Computed values

| formula | space group | system | expt. | method | calculated band gap [eV] |
|---|---|---|---|---|---|
| YAl | Pm-3m | (110) surface, 7.6 Å film | - | HSEsol | 0.0 |
| MnNi3Co | I4mm | - | - | PBEsol+DMFT | 0.0 |
| CsHfPS5 | P-1 | - | - | DFT-HSE06 | 3.0 |
| Sr<sub>2</sub>Au<sub>6</sub>In | Fm-3m | P = 1.5 GPa | - | r²SCAN-L | 0.0 |
| AuGa<sub>4</sub>Te<sub>7</sub> | Pmn2<sub>1</sub> | - | - | DFT-HSE06 | 0.0 |
| VNi<sub>3</sub> | P6<sub>3</sub>/mmc | cell parameters taken from VCu<sub>3</sub> | - | HISS | 0.0 |
| Al<sub>3</sub>BAs<sub>4</sub> | R3m | - | - | DFT-HSE06 | 1.1 |
| SrSc<sub>2</sub>S<sub>3</sub>O | Cmc2<sub>1</sub> | +0.75% (001) biaxial strain | - | DFT-HSE06 | 2.0 |
| Ta<sub>5</sub>Cr(1 0 0) surface | Cmmm | film 9.2 angstroms in thickness | - | HISS+SOC | 0.0 |
| LiAgPu<sub>2</sub>Se<sub>4</sub> | P2/m | - | - | DFT-HSE06 | 1.6 |
| CaLa<sub>4</sub>Zn<sub>5</sub>(1 1 0) surface | P4/mmm | film 10.4 angstroms in thickness | - | DFT-HSE06 | 0.0 |
| LiSrSi<sub>2</sub> | Pnma | - | - | DFT-HSE06 | 0.0 |
| Cs<sub>2</sub>K<sub>2</sub>OsO<sub>4</sub> | C2/m | - | - | DFT-r2SCAN | 0.8 |
| Mg<sub>2</sub>HgCdS<sub>4</sub> | I-42m | - | - | DFT-HSE06 | 2.6 |
| CsMo<sub>3</sub>Br<sub>3</sub>Cl<sub>4</sub> | P-31c | - | - | r²SCAN+U+rVV10 | 3.0 |
| mercury(II) sulfide | Pnma | - | HgS (P3221): band gap = 2.0 eV | DFT-HSE06 | 1.1 |
| PbZn<sub>3</sub>Se<sub>2</sub>Te<sub>2</sub> | Pm | - | - | DD-r²SCANH | 2.0 |
| Cs<sub>2</sub>NaCrO<sub>4</sub> | P2<sub>1</sub> | - | - | DFT-HSE06 | 2.4 |
| Cd<sub>3</sub>AsI<sub>3</sub> | Pm | - | - | DFT-HSE06 | 1.9 |
| monazite-type strontium selenate | - | based on the r2SCAN crystal structure | - | r²SCANh | 5.7 |
| Nb<sub>4</sub>CoPt<sub>3</sub>Ge<sub>4</sub> | Pm | - | - | DFT-PBEsol | 0.0 |
| Ag2TiI6O18 | R-3 | - | - | DFT-HSE06 | 3.9 |
| monoclinic GaAlO3 | C2/m | - | GaAlO3 (alloy, R-3c): band gap = 6.45 eV (film, XPS energy-loss onset) | DFT-HSE06 | 5.2 |
| La<sub>2</sub>O(CN<sub>2</sub>)<sub>2</sub> | C2/c | - | - | DFT-HSE06 | 4.6 |
| La2Co2PdP4 | P-4m2 | - | - | DFT-HSE06 | 0.0 |
| SnF<sub>3</sub> | Fm-3m | - | - | DFT-HSE06 | 4.1 |
| CuPdTe<sub>3</sub> | R-3m | - | - | r²SCAN+rVV10 | 0.0 |
| Ca<sub>4</sub>YIn<sub>5</sub> | P4/mmm | - | - | DFT-r2SCAN | 0.0 |
| AgScInAl | Pmmm | uniaxial strain ε = +0.75% along [010] | - | DFT (LDA) | 0.0 |
| PtZr<sub>32</sub>Te<sub>31</sub> | Cm | nonmagnetic calculation | - | DFT-r2SCAN | 0.0 |
| ScCo<sub>2</sub>ZnGe<sub>2</sub> | P-3m1 | - | - | DFT-r2SCAN | 0.0 |
| tungsten(IV) telluride | P-6m2 | - | WTe2 (6-layer polytype, Pmn21): band gap = 0.03 eV (film, doped, 2 layers, 10 K, ARPES) | rVV10 | 0.8 |